Simulation summary

crystal	symmetry	case	functional	intraband plasma frequency [eV]	lab value
MnNb3S6	P6322, no. 182	-	r²SCAN, from the optical spectrum	2.12	-
AlB2-type magnesium diboride	P6/mmm, no. 191	wavelength: 633, thickness: 10	r²SCAN, from the optical spectrum	7.10	plasma energy = 6.3 eV (in the basal plane, 295 K, ellipsometry and reflectivity)
Cu7Ge	Fm-3m, no. 225	-	r²SCAN, from the optical spectrum	6.26	-
Zr8N5	P-4m2, no. 115	-	r²SCAN, from the optical spectrum	3.18	-
In2AlO2	P-3m1	-	r²SCAN, from the optical spectrum	7.50	-
Y4BiPdSe3	R3m, no. 160	-	r²SCAN+rVV10, from the optical spectrum	3.40	-
YRh6P4	P-6, no. 174	-	r²SCAN, from the optical spectrum	2.13	-